tetragonal CrHfN (P4/nmm, #129) by r2SCAN meta-GGA → magnitude of CQ(Hf) 925 MHz, highest ν_NQR(Hf) 198 MHz, zz component of the N electric-field-gradient tensor in its principal axis system 1.66 ×10²¹ V/m², asymmetry parameter η of the N EFG tensor 0.00, magnitude of CQ(N) 0.821 MHz, highest ν_NQR(N) 0.615 MHz
tetragonal BaPtSn2Ge (I4mm, #107) by r2SCAN meta-GGA → incompressibility 72 GPa
monoclinic C2H9AgN2O2 (P21/c, #14) by r2SCAN + SOC → spin-orbit-induced spin splitting in the valence band 0.00 meV, valence-band linear Rashba/Dresselhaus spin-splitting coefficient 0.00 eV Å, energy separation of the spin-split conduction bands 0.00 meV, CB spin-splitting coefficient α 0.00 eV Å
rhombohedral ZnMnTi2O6 (R3, #146) by r2SCAN+U shifted to the HSE06 gap → ordinary index no at 589 nm (E ⊥ c) 2.37, n (E ∥ c, λ = 589 nm) 2.23
orthorhombic AgVO3·H2O (Pnma, #62), carbon substituting for oxygen (C_{O}), direct coordinates 0.12 0.25 0.95, Wyckoff symbol 4c by r2SCAN+rVV10 with HSE06 band edges → (-1/-2) level relative to the valence band maximum 2.46 eV, (-1/-2) level's depth below the conduction band minimum 0.87 eV
In2AuSn2 (P3m1) by PET-OMat-S (machine-learned potential) (remark: without LO-TO splitting) → ω_max(Γ) 117 cm^-1
tetragonal Hf2MoGa5 (I4/mmm, #139) by r2SCAN meta-GGA → Hf 5d contribution to N(EF) in states per eV per Hf atom 0.53, Mo 4d contribution to N(EF) in states per eV per Mo atom 1.26, Ga 4s contribution to N(EF) in states per eV per Ga atom 0.061, Ga 4p contribution to N(EF) in states per eV per Ga atom 0.18
ZrPt6Zn5 (C2/m), neutral Zr-on-Pt antisite (next to 4 Pt, 7 Zn and 1 Zr), 36-atom cell, from the pure elements by r2SCAN meta-GGA → defect formation enthalpy ΔHf 1.02 eV
cubic BaLaPd4 (F-43m, #216) by r2SCAN meta-GGA → interband part of Im ε(ω) at a photon energy of 0.5 eV 21, interband part of Im ε(ω) at a photon energy of 0.75 eV 15, interband part of Im ε(ω) at a photon energy of 1 eV 30, interband part of Im ε(ω) at a photon energy of 1.25 eV 35, interband part of Im ε(ω) at a photon energy of 1.5 eV 20, interband part of Im ε(ω) at a photon energy of 2 eV 18
tetragonal InTiWN2 (P4mm, #99) by r2SCAN meta-GGA → mass per unit volume 8.97 g/cc, cohesive energy (E_coh) 5.84 eV/atom, Fermi-level density of states 0.32 per eV per atom
orthorhombic BaSrSn (Pnma, #62) by HSE06 + SOC → thermoelectric power of the undoped crystal parallel to the c axis at 300 K -399 μV/K, thermoelectric power of the undoped crystal parallel to the c axis at 600 K -236 μV/K, thermoelectric power of the undoped crystal parallel to the c axis at 900 K -186 μV/K
rhombohedral CaLa2NbO6 (R-3, #148) by r2SCAN meta-GGA → elastic stiffness constant C15 -14.4 GPa
tetragonal CaZrMn4Si4 (P4/mmm, #123) by r2SCAN meta-GGA → interband part of Im ε(ω) at a photon energy of 0.5 eV 42, interband part of Im ε(ω) at a photon energy of 0.75 eV 29, interband part of Im ε(ω) at a photon energy of 1 eV 31, interband part of Im ε(ω) at a photon energy of 1.25 eV 29, interband part of Im ε(ω) at a photon energy of 1.5 eV 25, interband part of Im ε(ω) at a photon energy of 2 eV 18
melt-quenched amorphous SiO2–Na2O–BaO (73 mol% SiO2, 12.4 mol% Na2O, 14.6 mol% BaO) by r2SCAN+rVV10 (remark: a learned potential made the glass; this method failed its lab check; its conductivities tend to be low) → kAF (T = 600 K) 0.763 W m⁻¹ K⁻¹
cubic BaGe2S5 (Fd-3m, #227), (100) facet, top layer S, then 2 S (out of Ge2S2), half a layer of Ba, 2 Ge (out of Ge2S2) and 4 S by r2SCAN+rVV10 → S surface-atom displacement along the outward normal, referenced to the slab center 0.04 angstrom
rhombohedral Zr5P2S4 (R-3m, #166) by r2SCAN+rVV10 → ρλ figure of merit along the worst transport axis 177 ×10⁻¹⁶ Ω m²
hexagonal K6MgO4 (P63mc, #186) by HSE06 hybrid DFT → optical dielectric constant 2.77, index of refraction (n) 1.66, birefringence magnitude 0.010, R (below Eg) 0.062, αel 18.0 Å³ per formula unit
rhombohedral mercury selenide (R3m, #160), fixed CdSe cell by DFT (PBEsol) → frequency of the lowest Γ-point optical mode (negative values denote imaginary frequencies) 14.72 cm^-1
BaRuSbO6 (P312), neutral H interstitial, 27-atom cell by HSE06 hybrid DFT (remark: doubtful) → computed largest spacing between adjacent energy levels near the Fermi level 1.067 eV
tetragonal MnZnGe (P4/nmm, #129) by DFT (PBEsol) (remark: not the ground state) → frequency of the lowest Γ-point optical mode (negative values denote imaginary frequencies) 100.7 cm^-1
triclinic SbAsN2O2 (P1, #1) by HSE06 hybrid DFT → enthalpy of mixing ΔH_mix from the Cc end members SbNO and AsNO -8.804 meV/atom
tetragonal Ag2AuAsS4 (I-4, #82) by HSE06 + SOC → conductivity-to-relaxation-time ratio (undoped, a direction, 600 K) 0.0013 ×10¹⁸ per Ω m s, conductivity-to-relaxation-time ratio (undoped, a direction, 900 K) 0.042 ×10¹⁸ per Ω m s, c-axis electrical conductivity per relaxation time σ/τ of the undoped material at 600 K 0.0012 ×10¹⁸ per Ω m s, c-axis electrical conductivity per relaxation time σ/τ of the undoped material at 900 K 0.039 ×10¹⁸ per Ω m s
tetragonal Ti2WGa (P4/mmm, #123) by r2SCAN meta-GGA → plasma frequency 4.20 eV, rms Fermi velocity ⟨v_F²⟩^(1/2) 4.49 ×10⁵ m/s, product of electrical resistivity ρ and carrier mean free path λ 13.0 ×10⁻¹⁶ Ω m², ħω_p,min 3.46 eV, maximum plasma frequency 4.53 eV, figure of merit ρλ along the optimal transport axis 11.5 ×10⁻¹⁶ Ω m²
monoclinic Gd4BC2Br3 (P21/m, #11) by r2SCAN meta-GGA → volume per atom 21.4 Å³/atom [experiment: volume = 21.02 Å³/atom (diffraction)]
monoclinic CuMgCoF6 (C2/c, #15) by r2SCAN+U → average electron effective mass 8.30 m₀
orthorhombic MgBe3S2Te2 (Amm2, #38) by r2SCAN meta-GGA → computed lowest direct band-gap energy E_dir 1.407 eV
tetragonal lithium cyanamide (I4/mmm, #139), (100) facet, 7.3 Å thick film by r2SCAN meta-GGA → surface energy σ 0.43 J/m²
rock-salt SrTe (Fm-3m) by r2SCAN+rVV10 → elastic stiffness constant C11 89.0 GPa, elastic stiffness constant C12 10.6 GPa, elastic stiffness constant C44 16.3 GPa
orthorhombic YIrGe2 (Immm, #71) by r2SCAN meta-GGA → mean force-constant self-term for Y 104 N/m, mean force-constant self-term for Ir 216 N/m, mean force-constant self-term for Ge 157 N/m
triclinic C13H17NOS (P-1, #2) by HSE06 hybrid DFT → computed electronic band gap 4.00 eV
Ca4In6O13 (Iba2) by a search for surface states (r2SCAN) (remark: may differ on a face or cut of like energy) → computed band gap of the surface at the semilocal level 0.80 eV
monoclinic BaAl4O7 (C2/c, #15), at T = 600 K by r2SCAN meta-GGA → lattice thermal conductivity along the a axis 3.0 W m⁻¹ K⁻¹, κL along b 3.4 W m⁻¹ K⁻¹, c-axis lattice thermal conductivity 5.1 W m⁻¹ K⁻¹